[DFT-r2SCAN] PPd4Si [Pnma]: real part of the dielectric constant at a wavelength of 633 nm = 0.96, absorptive part ε_2 of the complex permittivity for 633 nm light = 19
[DFT-PBEsol] As3PRu2 [Pm]: lowest photon energy hν with α ≥ 10 μm⁻¹ = 1.241 eV, reflectance at 589 nm = 47.13 %, optical constant n at 589 nm = 4.979, 589 nm extinction coefficient = 1.386, optical constant n at 193 nm = 1.339, 193 nm extinction coefficient = 2.884
[r²SCAN+rVV10] 2L-WCu2Te4: out-of-plane interlayer force constant per unit area = 56.1 GPa/nm, tangential interface stiffness (K_t) = 23.1 GPa/nm, z_min(upper-layer nuclei) − z_max(lower-layer nuclei) = 2.785 Å
[DFT-r2SCAN] delafossite CuTaN2 [R-3m]: stiffness coefficient c11 = 390 GPa, stiffness coefficient c12 = 97.9 GPa, stiffness coefficient c13 = 129 GPa, stiffness coefficient c33 = 510 GPa, stiffness coefficient c44 = 16.8 GPa, stiffness coefficient c14 = 0.3 GPa
[r²SCAN+rVV10] Sn2P2Se6 (tin selenohypodiphosphate) [Pc]: atomic volume = 26 Å^3/atom; vs observed: Sn2P2Se6 (P21/c): volume = 25.23 Å³/atom (diffraction)
[r²SCAN+rVV10 shifted to the HSE06 gap] CH6N8O5 [P21/m]: threshold energy for direct absorption of 1 per micrometer = 4.64 eV, calculated E_onset − E_g = 0.04 eV, threshold energy for direct absorption of 10 per micrometer = 4.73 eV, direct absorption coefficient at 589 nm = 0.00 per μm, maximum theoretical PV efficiency for a 0.5-micrometer-thick absorber (direct absorption only) = 0.0 %
[DFT-r2SCAN] KDyO2 (potassium dysprosium oxide) [R-3m]: atomic volume = 16 Å^3/atom
[DFT-r2SCAN] YScS2 (yttrium scandium sulfide) [R-3m] (remark: metallic, and in good metals electrons carry most of the heat): B/G = 1.94, longitudinal wave speed c_L = 6.38 km/s, transverse sound velocity = 3.52 km/s, average elastic wave velocity v_m = 3.93 km/s, T_Debye = 435 K, minimum lattice thermal conductivity = 1.0 W/m·K
[DFT-r2SCAN] YbFe4Ge2 (ytterbium iron germanide) [P42/mnm]: volume scaling exponent of the magnetic moment = 0.52, bulk modulus (K) = 113 GPa
[r²SCAN+rVV10] Au5Bi2Sb2 (gold bismuth antimonide) [C2/m]: unscreened plasma energy of the conduction electrons = 5.00 eV, unscreened plasma energy (minimum over polarisation directions) = 4.28 eV, first (lowest) plasmon energy = 10.82 eV, Q_LSP (−ε′/ε″) at 633 nm = 0.73, solar absorptance of an opaque sample = 27 %, fraction of daylight transmitted by a 10-nm-thick film = 20 %
[GFN1-xTB (tight binding)] PtWS4 (platinum tungsten sulfide) [R-3m] (remark: doubtful: it relaxed to a cell whose proportions differ from the given one's by over 8%): atomic volume = 18 Å^3/atom
[DFT-r2SCAN] C2Sc3Se2Zr [P3m1]: DOS(E_F) = 0.31 per eV per atom